First-principles data

orthorhombic ZnSiP2 (#33) by MS2 → calculated band-gap energy 1.88 eV [observed: ZnSiP2 (I-42d): band gap = 2.13 eV (77 K, pseudodirect, possibly indirect or defect-related; E perpendicular to c, absorption)]
rhombohedral SbO2 (#160) by r²SCAN → cell volume per atom 16.5 A^3/atom [observed: SbO2 (Pna21): volume = 12.83 Å³/atom (diffraction)]